Calculated properties

* CaMgSn2O6 [R3]: DFT-r2SCAN total magnetic moment per atom 0.00 μB/atom
* Zn2In(BO3)Cl2 [R32]: DFT-HSE06 calculated minimum direct band gap 4.70 eV
* lonsdaleite Ge, at 1.5 GPa: DFT-PBEsol unit-cell edge length a 3.969 Å, length of lattice vector c 6.534 Å, theoretical density 5.410 g/cc, mean NN distance 2.434 Å, d_min(Ge–first shell) 2.434 Å, distance from Ge to its farthest first-shell neighbor 2.447 Å [experiment: Ge (Fd-3m) at ambient pressure: density 5.3 g/cm³ (grey-white form); Ge (P63/mmc): a = 3.986, c = 6.577 Å (nanostructure, synchrotron X-ray diffraction)]
* ZnAl [Fd-3m]: DFT-PBEsol frequency of the lowest Γ-point optical mode (negative values denote imaginary frequencies) 102.2 1/cm
* (010)-oriented Ti3MoCN surface [Imm2], 8.4 Å thin film: DFT-PBEsol DOS within ~0.2 eV of EF 0.840 states/eV per atom
* KNa2Sb [Fm-3m], compare: mixture: DFT (LDA) calculated Kohn–Sham gap in the local-density approximation (LDA) 0.90 eV [experiment: band gap 1.0 eV (cubic, p-type photocathode)]
* Ga4P3SCl [Pmn2_1]: r²SCAN+D4 E_exf per unit area 12.2 meV Å⁻²
* AlGe3Si6 [Imm2]: DFT-r2SCAN theoretical density 3.22 g/cc, energy above the lowest-energy combination of other phases 45 meV/atom, cohesive energy 4.28 eV per atom, Fermi-level density of states 0.09 per eV per atom
* CdThBr6 [R-3]: r²SCAN+D4 calculated minimum direct band gap 3.55 eV
* YMgCBr [P-3m1]: HSE06+D3 cell volume per atom 18.9 Å3/atom
* RuPdNiSi6 [I4mm]: SevenNet-0 (machine-learned potential) frequency of the lowest Γ-point optical mode (negative values denote imaginary frequencies) -45.90 1/cm
* CuPtO2 [C2/m]: DFT-r2SCAN cell volume per atom 13.4 Å3/atom